When HfTe in P4/nmm, No. 129 is calculated with r2SCAN+D4, the volume is 25.2 Å³/atom.
When BaHgTe in F-43m is calculated with PBE, the volume is 43.5 Å³/atom.
When B2 InPd is calculated with r2SCAN, the volume is 17.5 Å³/atom.
We ran HSE06 on SnGe2O6 in C2/m and found that its volume is 10.8 Å³/atom.
We ran r2SCAN on Nb3WB4 in Amm2 and found that its volume is 11.1 Å³/atom.
We ran PBE on Cu2PtRh in I4/mmm, No. 139 and found that its volume is 13.6 Å³/atom.
When LaRh in Pnma, No. 62 is calculated with PBEsol, the volume is 22.6 Å³/atom.
We ran PBEsol on lithium arsenide in P63/mmc, No. 194 (+2% [0001] uniaxial strain) and found that its volume is 16.3 Å³/atom. Experimentally, unstrained Li3As (P63/mmc) has a volume of 16.27 Å³/atom (diffraction).
We ran r2SCAN on NbTi5 in P-62m, No. 189 and found that its volume is 17.5 Å³/atom.
When CdAlSiAs3 in C2221 is calculated with r2SCAN+rVV10, the volume is 23.3 Å³/atom.
We ran PBEsol on CdCl4Tl2 in I4/mmm, No. 139 and found that its volume is 29.3 Å³/atom.
When Hf3N4Zr in P-6m2, No. 187 is calculated with PET-OMAD-S (machine-learned potential), the volume is 11.4 Å³/atom.
When LuPaRh2 in Pmn21, No. 31 is calculated with r2SCAN, the volume is 20.7 Å³/atom.
When Al3Ca2NaSi3 in P-62m, No. 189 is calculated with r2SCAN, the volume is 22.7 Å³/atom.
When HZO in Pban, No. 50 is calculated with MACE-MPA-0 (machine-learned potential), the volume is 11.5 Å³/atom.
When FeVF6 in P21/c is calculated with r2SCAN, the volume is 12.9 Å³/atom.
When BaLi in Pm-3m, No. 221 is calculated with revPBE+D3(BJ), the volume is 40.6 Å³/atom.
We ran r2SCAN on Cd2Te3Tl2 in C2/m, No. 12 and found that its volume is 36.1 Å³/atom.
We ran r2SCAN on FeNiSi2 in P21, No. 4 (NSP calculation) and found that its volume is 10.8 Å³/atom.
We ran PET-OMAD-S (machine-learned potential) on Al2TaTi in I4/mmm, No. 139 and found that its volume is 16.0 Å³/atom.
When ZrBr in R-3m is calculated with PBE, the volume is 28.3 Å³/atom. In the lab, it shows a volume of 24.86 Å³/atom (diffraction).
When GaPtRh2 in I4/mcm, No. 140 is calculated with r2SCAN, the volume is 14.2 Å³/atom.
We ran r2SCAN on LiPdIn2 in Fm-3m and found that its volume is 17.6 Å³/atom.
We ran PBEsol on Mo2PSi in P-6m2, No. 187 and found that its volume is 14.3 Å³/atom.